{"formula": "Ruddlesden–Popper Sr3V2O7", "sg": "I4/mmm", "xc": "DFT (r2SCAN)", "magnetic moment at the V site [μ_B]": 0.81}
{"formula": "K4O12Pu3Zn", "sg": "Im-3m", "xc": "DFT (r2SCAN)", "magnetic moment at the Pu site [μ_B]": 2.01}
{"formula": "GdMo2NaO8", "sg": "I-4", "xc": "DFT (r2SCAN)", "magnetic moment at the Gd site [μ_B]": 6.90}
{"formula": "Cl4F2IrK2", "sg": "C2/m", "xc": "DFT (r2SCAN)", "magnetic moment at the Ir site [μ_B]": 0.48, "magnetic moment at the F site [μ_B]": 0.07}
{"formula": "Ba3Nb2O9Zr", "sg": "P-3m1", "xc": "DFT (r2SCAN)", "magnetic moment at the Nb site [μ_B]": 0.11}
{"formula": "MnCo4In", "sg": "F-43m", "xc": "DFT (r2SCAN)", "magnetic moment at the Mn site [μ_B]": 3.78, "magnetic moment at the Co site [μ_B]": 1.92, "magnetic moment at the In site [μ_B]": -0.07}
{"formula": "IrRu2V", "sg": "Ama2", "xc": "DFT (r2SCAN)", "magnetic moment at the V site [μ_B]": 0.57, "magnetic moment at the Ir site [μ_B]": -0.07}
{"formula": "Sc8CoNi2", "sg": "C2/m", "xc": "DFT (r2SCAN)", "magnetic moment at the Co site [μ_B]": -1.08}
{"formula": "Ca2IrO6Sr2", "sg": "C2", "xc": "DFT (r2SCAN)", "magnetic moment at the Ir site [μ_B]": 0.46, "measured": "Ca2IrO6Sr2 (K4CdCl6-derived rhombohedral, R-3): ordered moment = 0.66 μB (single crystal, for Ir, single-crystal neutron diffraction refinement)"}
{"formula": "Ba2ZnFeO6", "sg": "Fm-3m", "xc": "r2SCAN+U", "magnetic moment at the Fe site [μ_B]": 2.72, "magnetic moment at the O site [μ_B]": 0.16}
{"formula": "CeFrO8S2", "sg": "P-3", "xc": "r2SCAN+U", "magnetic moment at the Ce site [μ_B]": 0.95}
{"formula": "FeO7RhSr3", "sg": "I4mm", "xc": "DFT (r2SCAN)", "magnetic moment at the Fe site [μ_B]": 3.09, "magnetic moment at the Rh site [μ_B]": 0.59}
{"formula": "C16H8Cl2CuN2O4", "sg": "P21", "xc": "r2SCAN+rVV10", "magnetic moment at the Cu site [μ_B]": 0.65}
{"formula": "Ba3Br8Eu", "sg": "I4/mmm", "xc": "r2SCAN+rVV10", "magnetic moment at the Eu site [μ_B]": 6.94}
{"formula": "InSc2Y", "sg": "I-4m2", "xc": "DFT (r2SCAN)", "magnetic moment at the Y site [μ_B]": 0.33, "magnetic moment at the In site [μ_B]": -0.04}
{"formula": "Ca2NbO6Ru", "sg": "P21/m", "xc": "DFT (r2SCAN)", "magnetic moment at the Ru site [μ_B]": 0.62}
{"formula": "CoCrGa2Ir2Ti2", "sg": "P-4m2", "xc": "DFT (r2SCAN)", "magnetic moment at the Ti site [μ_B]": -0.11, "magnetic moment at the Cr site [μ_B]": 2.70, "magnetic moment at the Co site [μ_B]": -1.60}
{"formula": "CuO6Pt2Rh", "sg": "Cmmm", "xc": "DFT (r2SCAN)", "magnetic moment at the Cu site [μ_B]": 0.58, "magnetic moment at the Rh site [μ_B]": 0.47}
{"formula": "BiSc5", "sg": "Cmmm", "xc": "DFT (r2SCAN)", "magnetic moment at the Bi site [μ_B]": -0.05}
{"formula": "Np3P6ScU2", "sg": "C2/m", "xc": "DFT (r2SCAN)", "magnetic moment at the U site [μ_B]": 2.19, "magnetic moment at the Sc site [μ_B]": 0.05}
{"formula": "FeNb4Se20V3", "sg": "Pm", "xc": "r2SCAN+rVV10", "magnetic moment at the Fe site [μ_B]": 3.28}
{"formula": "Cs2F6KMo", "sg": "Fm-3m", "xc": "r2SCAN+U", "magnetic moment at the Mo site [μ_B]": 1.74, "magnetic moment at the F site [μ_B]": 0.03}
{"formula": "Ba3O9Ru2Ta", "sg": "P63/mmc", "xc": "DFT (r2SCAN)", "magnetic moment at the Ru site [μ_B]": 0.26}
{"formula": "CoFe10VY", "sg": "Imm2", "xc": "DFT (r2SCAN)", "magnetic moment at the Y site [μ_B]": -0.36, "magnetic moment at the V site [μ_B]": -1.91, "magnetic moment at the Co site [μ_B]": 1.85}
{"formula": "CaCl6NaPu", "sg": "P-31c", "xc": "r2SCAN+rVV10", "magnetic moment at the Pu site [μ_B]": 4.71}
{"formula": "AuS8Sn3Tl2", "sg": "R3m", "xc": "r2SCAN+rVV10", "magnetic moment at the Au site [μ_B]": 0.15}
{"formula": "CoCrI6", "sg": "C2/c", "xc": "r2SCAN+U+rVV10", "magnetic moment at the Co site [μ_B]": 2.53, "magnetic moment at the Cr site [μ_B]": 3.15}
{"formula": "HfIn5Sc6", "sg": "Immm", "xc": "DFT (r2SCAN)", "magnetic moment at the Hf site [μ_B]": 0.48}
{"formula": "Br6Li2NaV", "sg": "R3", "xc": "r2SCAN+U+rVV10", "magnetic moment at the V site [μ_B]": 1.86}
{"formula": "BeCeRbSe3", "sg": "P21/m", "xc": "r2SCAN+rVV10", "magnetic moment at the Ce site [μ_B]": 1.00}
{"formula": "Al4CaMn", "sg": "Pmma", "xc": "DFT (r2SCAN)", "magnetic moment at the Mn site [μ_B]": 2.50}
{"formula": "FeMo2Nb3", "sg": "Cmmm", "xc": "DFT (r2SCAN)", "magnetic moment at the Fe site [μ_B]": 2.28}